{"formula": "Zn₅HgSe₃Te₃", "sg": "P3m1, trigonal", "case": "sulfur incorporated on the selenium sublattice (SSe) (site 2 of 3), site fraction 1/12", "xc": "DD-RSH-CAM", "calculated largest gap near EF [eV]": 1.524, "calculated energy separation between the highest filled and lowest empty states [eV]": 1.524}
{"formula": "ilmenite zinc metastannate", "case": "iron incorporated on the zinc sublattice (FeZn), site fraction 1/8", "xc": "hybrid DFT (HSE06)", "remark": "doubtful", "calculated largest gap near EF [eV]": 1.721, "measured": "undoped ZnSnO3 (R-3): optical gap = 3.7 eV (at an unstated temperature, by optical absorption)"}
{"formula": "Ti3VO8", "sg": "P2/m", "case": "Cl substituting for O (site 4 of 4), 1 in 32", "xc": "hybrid DFT (HSE06)", "calculated largest gap near EF [eV]": 1.948, "calculated energy separation between the highest filled and lowest empty states [eV]": 1.948, "net spin magnetic moment per cell [Bohr magnetons]": 5, "maximum local spin moment [Bohr magnetons]": 1.631}
{"formula": "In₄P₃As", "sg": "Pmm2, orthorhombic", "case": "neutral vacancy on the indium sublattice (VIn) (next to 1 As and 3 P), 32 atoms per supercell", "xc": "BEEF-vdW", "calculated largest gap near EF [eV]": 0.456, "calculated energy separation between the highest filled and lowest empty states [eV]": 0.000}
{"formula": "Mg2Zn3S3Te2", "sg": "R3m", "case": "neutral S vacancy (site 1 of 3), 30-atom cell", "xc": "DFT (PBEsol)", "calculated largest gap near EF [eV]": 0.560, "calculated energy separation between the highest filled and lowest empty states [eV]": 0.560}
{"formula": "B₅N₃P₂", "sg": "Imm2, orthorhombic", "case": "neutral vacancy on the boron sublattice (VB) (next to 3 N), 70 atoms per supercell", "xc": "SCAN0", "calculated largest gap near EF [eV]": 0.863, "calculated energy separation between the highest filled and lowest empty states [eV]": 0.000, "net spin magnetic moment per cell [Bohr magnetons]": 1, "maximum local spin moment [Bohr magnetons]": 0.326}
{"formula": "orthorhombic MgSiN2", "sg": "Pna21", "case": "Au substituting for Si, 12.5% Au", "xc": "TASK", "calculated largest gap near EF [eV]": 3.222, "calculated energy separation between the highest filled and lowest empty states [eV]": 0.737, "measured": "undoped MgSiN2 (Pna21): band gap = 5.6 eV (X-ray emission and absorption)"}
{"formula": "FeLaCa₂O₆", "sg": "R-3, rhombohedral", "case": "neutral vacancy on the oxygen sublattice (VO), 40 atoms per supercell", "xc": "hybrid DFT (HSE06)", "remark": "not the ground state; doubtful", "calculated largest gap near EF [eV]": 1.224}
{"formula": "AgSc₅S₈", "sg": "I-4m2, tetragonal", "xc": "DD-PBE0", "calculated largest gap near EF [eV]": 2.423, "calculated energy separation between the highest filled and lowest empty states [eV]": 2.423}
{"formula": "Y2Sc4InN7", "sg": "R-3m", "case": "neutral Y vacancy, 42-atom cell", "xc": "hybrid DFT (HSE06)", "remark": "doubtful: the moment doesn't fit the electron count, so bands are partly filled on this k-mesh", "calculated largest gap near EF [eV]": 0.817, "calculated energy separation between the highest filled and lowest empty states [eV]": 0.000, "net spin magnetic moment per cell [Bohr magnetons]": 2, "maximum local spin moment [Bohr magnetons]": 0.543}
{"formula": "M-type LuTaO4", "sg": "C2/c", "case": "P substituting for O (4-fold site), 12.5% P", "xc": "hybrid DFT (HSE06)", "calculated largest gap near EF [eV]": 1.065, "calculated energy separation between the highest filled and lowest empty states [eV]": 0.000}
{"formula": "SiO₂ (silica)", "sg": "C2/m, monoclinic", "case": "silver incorporated on the silicon sublattice (AgSi) (site 2 of 3), site fraction 1/12", "xc": "hybrid DFT (HSE06)", "calculated largest gap near EF [eV]": 3.911, "calculated energy separation between the highest filled and lowest empty states [eV]": 1.279, "net spin magnetic moment per cell [Bohr magnetons]": 1, "maximum local spin moment [Bohr magnetons]": 0.407, "measured": "undoped SiO2 (hexagonal, P3121): band gap = 8.9 eV (direct)"}
{"formula": "Al₅GaAs₄Sb₂", "sg": "P2, monoclinic", "xc": "r2SCAN+D3(BJ)", "calculated largest gap near EF [eV]": 1.142, "calculated energy separation between the highest filled and lowest empty states [eV]": 1.142}
{"formula": "Si2CN4", "sg": "Aea2", "case": "Ru substituting for Si, 1 in 8", "xc": "DFT (r2SCAN)", "remark": "doubtful", "calculated largest gap near EF [eV]": 1.374}
{"formula": "Ga₂B₅P₆Sb", "sg": "R3m, rhombohedral", "case": "neutral vacancy on the phosphorus sublattice (VP) (site 6 of 6), 42 atoms per supercell", "xc": "hybrid DFT (HSE06)", "calculated largest gap near EF [eV]": 0.309, "calculated energy separation between the highest filled and lowest empty states [eV]": 0.000}
{"formula": "Zn₄STe₃", "sg": "Amm2, orthorhombic", "xc": "evGW0@PBEsol", "calculated largest gap near EF [eV]": 1.221, "calculated energy separation between the highest filled and lowest empty states [eV]": 1.221}